Simulation summary

hexagonal ordered VSe1.5Te0.5 in P-6m2 by PBEsol+DMFT => electronic heat capacity coefficient γ 17.865 mJ/(mol K²)
AlB2-type VB2 in P6/mmm by PBEsol+DMFT => electronic heat capacity coefficient γ 3.546 mJ/(mol K²); vs experimental value: Sommerfeld coefficient = 4.83 mJ/(mol K²)
rhombohedral ZrCaP2 in R-3m by DFT-r2SCAN => entropy at 298.15 K 105.80 J/(mol K)
amorphous Fe69P24Co7 by DFT-r2SCAN (remark: a learned potential made the glass) => vibrational entropy at 300 K 3.38 k_B per atom, zero-point energy 40.4 meV/atom
monoclinic InY6Se3 in P2_1/m by r²SCAN+rVV10 => energy above hull 82 meV/atom, cohesive energy 4.99 eV/atom, states at Fermi level 0.51 per eV per atom, unenhanced Sommerfeld coefficient 12.1 mJ/(mol K²), density 5.47 g/cm³
tetragonal Ta2TiO6 in P4_2/mnm by r²SCAN+U => isochoric heat capacity (50 K) 25.2 J/(mol K), isochoric heat capacity (100 K) 68.4 J/(mol K), isochoric heat capacity (200 K) 136.8 J/(mol K), isochoric heat capacity (298 K) 172.8 J/(mol K), isochoric heat capacity (600 K) 208.8 J/(mol K), isochoric heat capacity (1000 K) 218.7 J/(mol K)
trigonal ScCuS2 in P3m1 by DFT-r2SCAN => isochoric heat capacity (50 K) 21.2 J/(mol K), isochoric heat capacity (100 K) 51.6 J/(mol K), isochoric heat capacity (200 K) 81.2 J/(mol K), isochoric heat capacity (298 K) 90.4 J/(mol K), isochoric heat capacity (600 K) 97.2 J/(mol K), isochoric heat capacity (1000 K) 98.8 J/(mol K)
rhombohedral AlZn6PdBa2 in R-3m by DFT-r2SCAN => energy above hull 75 meV/atom, cohesive energy 2.37 eV/atom, states at Fermi level 0.48 per eV per atom, unenhanced Sommerfeld coefficient 11.4 mJ/(mol K²), density 5.91 g/cm³
cubic AuAgYLa in F-43m by DFT-r2SCAN => energy above hull 51 meV/atom, cohesive energy 4.15 eV/atom, states at Fermi level 0.61 per eV per atom, unenhanced Sommerfeld coefficient 5.80 mJ/(mol K²), density 8.71 g/cm³, formation energy with spin-orbit coupling -0.578 eV/atom
trigonal Al2NiZn3La2 in P3m1 by PBEsol+DMFT => electronic heat capacity coefficient γ 15.720 mJ/(mol K²)
monoclinic In2Cu3Pd4 in C2/m by DFT-r2SCAN => energy above hull 56 meV/atom, cohesive energy 3.99 eV/atom, states at Fermi level 0.32 per eV per atom, unenhanced Sommerfeld coefficient 6.75 mJ/(mol K²), density 10.46 g/cm³
co-substituted Au2Pb (Ag on 3/16 Au sites, Bi on 2/8 Pb sites) by DFT-r2SCAN => volume change on forming from the elements -4.02 %, heat of formation -0.0442 eV/atom, energy above competing phases 0.0022 eV/atom
LaPd3P2 in C2/m by DFT-r2SCAN => energy above hull 20 meV/atom, cohesive energy 4.83 eV/atom, states at Fermi level 0.42 per eV per atom, unenhanced Sommerfeld coefficient 6.00 mJ/(mol K²), density 8.31 g/cm³
tetragonal Ni2MnAlC in P4/mmm by PBEsol+DMFT => electronic heat capacity coefficient γ 9.120 mJ/(mol K²)
tetragonal MnLa3Sb in P4mm by PBEsol+DMFT => electronic heat capacity coefficient γ 11.655 mJ/(mol K²)
amorphous Fe77B13Co10 by DFT-r2SCAN (remark: a learned potential made the glass) => vibrational entropy at 300 K 3.21 k_B per atom, zero-point energy 44.0 meV/atom
rhombohedral Rh3Y2Ge in R-3m by PBEsol+DMFT => electronic heat capacity coefficient γ 7.908 mJ/(mol K²)
orthorhombic GaRhSc in Pnma by DFT-r2SCAN => energy above hull 27 meV/atom, cohesive energy 5.03 eV/atom, states at Fermi level 0.65 per eV per atom, unenhanced Sommerfeld coefficient 4.62 mJ/(mol K²), density 7.11 g/cm³
fcc Ca by DFT-r2SCAN => volume at 300 K 43.93 Å³/atom, density at 300 K 1.52 g/cm³, static bulk modulus 18 GPa, bulk modulus at 0 K 18 GPa, bulk modulus at 300 K 17 GPa, heat capacity at constant pressure at 300 K 25.5 J/(mol K); vs experimental value: volume = 43.93 Å³/atom (298 K, diffraction), density = 1.55 g/cm³ (fc cubic, 293 K), bulk modulus = 17 GPa (fcc), heat capacity = 25 J/(mol K) (273 to 373 K, mean over range)
monoclinic Ga2In2Mg3 in C2/m by DFT-r2SCAN => energy above hull 98 meV/atom, cohesive energy 2.28 eV/atom, states at Fermi level 0.36 per eV per atom, unenhanced Sommerfeld coefficient 5.88 mJ/(mol K²), density 4.89 g/cm³
triclinic Mo13W2 in P-1 by DFT-r2SCAN => energy above hull 4 meV/atom, cohesive energy 5.94 eV/atom, states at Fermi level 0.52 per eV per atom, unenhanced Sommerfeld coefficient 18.6 mJ/(mol K²), density 11.4 g/cm³, formation energy with spin-orbit coupling 0.005 eV/atom
monoclinic BaGeSiS4 in P2_1/m by r²SCAN+rVV10 => vibrational entropy (50 K) 28.7 J/(mol K), vibrational entropy (100 K) 78.4 J/(mol K), vibrational entropy (200 K) 158.9 J/(mol K), vibrational entropy (298 K) 217.0 J/(mol K), vibrational entropy (600 K) 331.1 J/(mol K), vibrational entropy (1000 K) 418.6 J/(mol K)
rhombohedral TiBaO3 in R3m by DFT-r2SCAN => vibrational entropy (50 K) 6.5 J/(mol K), vibrational entropy (100 K) 25.5 J/(mol K), vibrational entropy (200 K) 69.0 J/(mol K), vibrational entropy (298 K) 105.5 J/(mol K), vibrational entropy (600 K) 182.5 J/(mol K), vibrational entropy (1000 K) 243.5 J/(mol K); vs experimental value: TiBaO3 (tetragonal, P4mm): standard entropy = 108 J/(mol K)
tetragonal AlCu3Co in I4mm by PBEsol+DMFT => electronic heat capacity coefficient γ 41.505 mJ/(mol K²)